DFT results

Within DFT-PBE, tetragonal V₂H (P4/nmm) is found to have a shear modulus G of 51 GPa and an E-modulus of 140 GPa.

Within MACE-MPA-0 (machine-learned potential), monoclinic YAl₄N₅ (C2/m) is found to have a bulk modulus B of 158 GPa.

tetragonal Cs₂Na₄Te₃ (I4/mmm) was studied in hybrid DFT (HSE06), where its theoretical bandgap equals 2.78 eV.

Within r²SCAN+rVV10, tetragonal Li₃Fe₅S₈ (P4̄) is found to have a ρ of 3.02 g/cc and a cohesive energy per atom of 4.20 eV per atom.

trigonal Al₂BAs₃ (P3m1) was studied in DFT-PBEsol, where its θD from elastic constants equals 417.0 K.

Within DFT (LDA), tetragonal MoO₂ (P4₂/mnm) (lattice fixed to that of PbO₂) is found to have a theoretical bandgap of 0.00 eV.

Within r²SCAN+rVV10, tetragonal In₂IBr (P4/mmm) is found to have an atomic volume of 33.0 Å³ per atom.

anatase TiO₂ (I4₁/amd) (+1.5% (110) biaxial strain) was studied in DFT-PBEsol, where its lowest optical-branch frequency at the BZ center (negative for an imaginary mode) equals 132.4 cm⁻¹, its mean κ_lat (T = 300 K) equals 8.479 W/(m·K), its phonon thermal conductivity perpendicular to the c-axis at room temperature equals 10.19 W/(m·K), its c-axis lattice thermal conductivity at room temperature equals 5.056 W/(m·K) and its isotopically pure lattice thermal conductivity κ_pure at room temperature, averaged over x, y and z equals 8.501 W/(m·K). When TiO2 (I41/amd) is measured, the thermal conductivity is 13.9 W/(m K) (film, 345 nm, in the basal plane, 295 K, beam-offset time-domain thermoreflectance) and the thermal conductivity is 4.3 W/(m K) (film, 345 nm, along c, 295 K, time-domain thermoreflectance). When TiO2 (anatase, I41/amd) is measured, the thermal conductivity is 5.7 W/(m K) (300 nm polycrystalline sputtered film, through-thickness, electrical conductivity below 3 S/m, pulsed light heating thermoreflectance).

cubic BaAgTiRuO₆ (F4̄3m) was studied in DFT (r2SCAN), where its formation energy equals -2.06 eV per atom.

HgAlS2 (Amm2) was studied in DD-RSH-CAM with spin-orbit coupling, where its theoretical minimum direct energy gap less the fundamental gap with the dielectric-dependent range-separated hybrid DD-RSH-CAM equals 0.66 eV.

Within r²SCAN+rVV10, TiP2O6F2 (P-3m1) (remark: without LO-TO splitting) is found to have an ω_max(Γ) of 1171 cm⁻¹.

Within diffusion Monte Carlo on cohesion (with LDA's fixed nodes, against r²SCAN+rVV10), triclinic SiOCl₂ (P1̄) is found to have a diffusion Monte Carlo correction to the cohesive energy of -0.05 eV per atom.

Within DFT-PBEsol, tetragonal Zr₃Si₂ (P4/mbm) (wavelength: 633, thickness: 10) is found to have a minimum plasma energy over polarizations of 3.54 eV, a reflectance (633 nm) of 52 %, a plasmonic quality factor −ε1/ε2 at 633 nm of 0.00, a CIE L* of 75, an a* of 1 and a b* (yellowness/blueness) of 4.

Within Boltzmann equation in PET-MAD, on a structure that the potential relaxed and DFT didn't, orthorhombic LaSeI (Pnma) (temperature: 300) is found to have a coherence (tunnelling) conductivity normalised to total κL at room temperature (BTE, MLIP force constants) of 9 %, a four-phonon scattering fraction for heat-carrying phonons at room temperature (BTE, MLIP) of 13 % and a phonon mean free path at 50% cumulative lattice thermal conductivity at room temperature (BTE, machine-learning potential) of 9.0 nm.

Within DFT (r2SCAN), tetragonal YSiH (I4₁/amd) is found to have an electrical resistivity due to phonon scattering at room temperature in the direction of highest conductivity, calculated with r²SCAN of 40.36 μΩ·cm, a resistivity anisotropy ρ_max/ρ_min (r2SCAN) of 1.35, a r2SCAN electron-phonon resistivity at 77 K in the Ziman approximation of 5.56 μΩ·cm, a r2SCAN relative temperature coefficient of the electron-phonon resistivity, d(ln ρ)/dT, at room temperature of 0.418 % per K, a Drude relaxation time at room temperature (r2SCAN) of 14.4 fs and an unscreened plasma frequency ωp from the r²SCAN functional of 2.78 eV.

Within RPBE, a neutral Sc vacancy (site 3 of 3) in Sc5InN6 (Cmmm) (24-atom cell) (remark: doubtful: the moment doesn't fit the electron count, so bands are partly filled on this k-mesh) is found to have a theoretical largest energy gap near the Fermi level of 0.589 eV and a theoretical highest occupied to lowest unoccupied eigenvalue gap of 0.000 eV.